Laboratory data

compound	volume of the conventional unit cell (experimental) [Å³]
K2Te (C1, Fm-3m, 12 atoms per cell)	541
Cr3Si (cubic, Pm-3n, Z = 2)	95
AuPb2 (CuAl2 type (C16), I4/mcm, Z = 4, X-ray diffraction)	303
CsNa2Be6B5O15 (C2, 58 atoms per cell, 293 K, diffraction)	652
HoB6 (cubic, Pm-3m, Z = 1)	69
C14H17 (P-1, Z = 2, 120 K, diffraction)	552
BaCrO3 (4H, P63/mmc, Z = 4)	260
GaTe4Mo4Se4 (F-43m, Z = 4, diffraction)	1200
W2B (γ, tetragonal, I4/mcm, Z = 4)	147
UCrS3 (Pnma, 20 atoms per cell, diffraction)	386
La5Si3 (Cr5B3 type, I4/mcm, Z = 4)	887
NiH8C4O8 (C2/c, Z = 4, 298 K, diffraction)	781
PbF2 (Fm-3m, 12 atoms per cell, powder XRD)	210
KSb3O5 (P21/c, 36 atoms per cell, diffraction)	662
BaNbO3 (Pm-3m, 5 atoms per cell, diffraction)	66
NaAlSe2 (C2/c, 64 atoms per cell, diffraction)	1590
B6O (rhombohedral, alpha-boron related, R-3m, hexagonal axes, Z = 6, hexagonal setting, powder X-ray diffraction)	309
BaV2Cu2O8 (I-42d, Z = 8, diffraction)	1320
Bi3Ru3O11 (Pn-3, Z = 4, diffraction)	805
Sm2Ti2O7 (Fd-3m, Z = 8, X-ray diffraction)	1070
Rb4Pb9 (P21/m, 52 atoms per cell, diffraction)	2090
C4H7O3S (P-1, 30 atoms per cell, 120 K, diffraction)	278
TiS2 (C6 (CdI2 type), P-3m1, Z = 1, 298 K, near-stoichiometric, slightly Ti-rich)	57
SrLiBS3 (Pnma, 24 atoms per cell, diffraction)	484